First-principles data

With r²SCAN, we obtain for Li3MnU2Se6 (C2/m, #12) a DOS-weighted average of E − EF over occupied Se 4p states of -3.34 eV.
Calculations on Bi5Ga4O11 (Pmc21, #26) (wavelength: 555, thickness: 200) with r²SCAN yield a variation of reflectance R with polarisation at 555 nm of 14 points.
With HSE06+D3(BJ), we obtain for CB4Cl6O (R3m, #160) a theoretical smallest direct gap of 5.440 eV.
Calculations on a Sb-on-Ga antisite defect in ordered GaSb0.25As0.75 (P-43m, #215) with r²SCAN+rVV10 with HSE06 band edges (remark: further charges may be stable) yield a no-phonon line energy for electron trapping by the defect in charge state +2 of 0.51 eV, a lattice relaxation energy for electron capture by the +2 charge state of 0.23 eV, a mean phonon energy ħω for electron capture at q = +2 of 19 meV, a lower bound on the HR factor for electron capture at charge +2 of 12.1, a classical barrier height Eb for radiationless electron capture at defect charge +2 of 0.08 eV and a peak emission energy Eem for electron capture at charge +2 (if radiative) of 0.27 eV.
Calculations on Sr2AuAs (Fm-3m, #225) with r²SCAN (remark: without LO-TO splitting) yield a highest-frequency Γ mode without LO–TO splitting of 127 cm^-1.
With r²SCAN, we obtain for RhPd3Pt3 (R-3, #148) a Rh 4d partial density of states at the Fermi level per eV per Rh atom of 1.38, a Pd 4d partial density of states at the Fermi level per eV per Pd atom of 0.95 and a Pt 5d partial density of states at the Fermi level per eV per Pt atom of 1.15.
With r²SCAN, we obtain for MgNi15Sn4 (P4/mmm, #123) an EFG tensor eigenvalue Vzz for Mg of 0.27 ×10²¹ V/m², an EFG asymmetry (Mg) of 0.00, an abs(CQ) for Mg of 1.28 MHz and a frequency of the uppermost Mg NQR line of 0.383 MHz.
With r²SCAN+rVV10, we obtain for RaInP (Pnma) a (ρλ)_max (worst transport axis) of 947 ×10⁻¹⁶ Ω m².
Calculations on CuPd3Te6 (R3, #146) with r²SCAN yield a D(EF) with spin-orbit interaction of 0.50 per eV per atom.
With r²SCAN, we obtain for the (130) surface of SrCuScS3 (Cmcm) a surface ionization potential of 4.3 eV.
Calculations on PaRuPH (P4/nmm, #129) with r²SCAN yield an interband ε2 averaged over 800–2500 nm of 23.
Calculations on Ti4NbMoSi2 (Pm) with PBEsol yield a formation enthalpy of -0.5 eV per atom.
Calculations on Ca2HfZrN4 (P2/m, #10) with PBEsol yield a transverse sound velocity vt of the polycrystalline aggregate of 4.555 km/s and a Debye temperature ΘD from the average sound velocity of 638.4 K.
With r²SCAN+rVV10, we obtain for ordered Sc2Te2.5S0.5 (C2/m, #12) a (ρλ)_max (worst transport axis) of 104 ×10⁻¹⁶ Ω m².
Calculations on CaCo5P3 (Cmcm, #63) with r²SCAN yield a bulk elastic modulus of 174 GPa.
Calculations on In2Ga2Ge (P4/mbm, #127) with r²SCAN yield a dNN(Ga–Ga) of 2.59 Å, a Ga–Ge nearest-neighbor distance of 2.66 Å and an In–Ga nearest-neighbor distance of 3.00 Å.
With r²SCAN, we obtain for La3FeGaS7(10-10) (P63, #173) (terminated by a half-occupied layer of Fe over 2 S) a directionally averaged tensile surface stress of -0.3 N/m.
With r²SCAN, we obtain for MoO3 (P213) a formation enthalpy of -2.0 eV per atom. Experimentally, MoO3 (orthorhombic MoO3 type, Pnma) has a formation enthalpy of -180.3 kcal/mol, or -1.955 eV/atom (298 K).
Calculations on Y2AlGaW2O12 (P-3, #147) with r²SCAN yield a volumetric mass density of 6.873 g/cm³, a mean nearest-neighbor separation of 1.902 Å, a lattice constant a of 5.213 Å, a c-axis lattice parameter of 8.562 Å and an average Y-site bond length (6 nearest neighbors) of 2.307 Å.
Calculations on LaMoN3 (Pmc21, #26) (under uniaxial strain of -1.6% in the [010] direction) with DD-RSH-CAM+SOC yield a theoretical smallest direct gap of 2.212 eV.
With r²SCAN, we obtain for Pd4Au3Sn (I4/mmm) an ε′(633 nm) of -6.1 and an absorptive part ε2 of the complex permittivity for 633 nm light of 17.
Calculations on Mn2HfTe4 (C2/m, #12) (at a temperature of 300 K) with r²SCAN+rVV10 yield a phonon frequency below which 50% of the heat is carried of 38 cm^-1 and a phonon frequency below which 90% of the heat is carried of 104 cm^-1.
With BLYP, we obtain for SrCu2Te2 (I4/mmm, #139) (under uniaxial strain of -1.2% in the [100] direction) (remark: without LO-TO splitting) a highest-frequency Γ mode without LO–TO splitting of 124 cm^-1.
With HSE06, we obtain for TiS (P-6m2) (at 4 GPa) an average volume per atom of 14 Å³/atom. In experiments on TiS (R-3m) at ambient pressure, the volume is 14.86 Å³/atom (diffraction).
Calculations on Sc2Se3 (R-3) with HSE06 + SOC yield an undoped electrical conductivity over relaxation time along the a axis at 900 K of 0.00046 ×10¹⁸ per Ω m s and a σcc/τ at zero doping and T = 900 K of 0.00019 ×10¹⁸ per Ω m s.
Calculations on MgMnRh2 (Fm-3m) with r²SCAN yield an average volume per atom of 14 Å³/atom.
Calculations on MnAl2Ge (Cmcm, #63) with SCAN+rVV10 yield a magnetization M of 0.2 μ_B/atom.
Calculations on Zr4V2Zn3C3 (C2/c) with r²SCAN yield an EFG tensor eigenvalue Vzz for V of 2.02 ×10²¹ V/m², an EFG asymmetry (V) of 0.14, an abs(CQ) for V of 2.54 MHz and a frequency of the uppermost V NQR line of 0.544 MHz.
Calculations on HfPdGa2(100) (Pnma, #62) (13.0 Å thick film) with PET-MAD-S 1.6 (machine-learned potential) yield a specific surface energy of 1.8 J/m².
Calculations on IrPt3B2 (C2/m, #12) with r²SCAN yield an Ir 5d partial density of states at the Fermi level per eV per Ir atom of 0.42, a Pt 5d partial density of states at the Fermi level per eV per Pt atom of 0.29 and a B 2p partial density of states at the Fermi level per eV per B atom of 0.087.
Calculations on ZrFe4Si2 (Pnnm) with r²SCAN yield an rms displacement of Si along the a axis at 298 K of 0.071 Å, a square root of the b-axis mean-square displacement of Si at 298 K of 0.074 Å and an rms displacement of Si along c at 298 K of 0.064 Å.
Calculations on Ta3V8Sn (P3m1, #156) with r²SCAN yield a density of states at the Fermi level of 0.87 per eV per atom.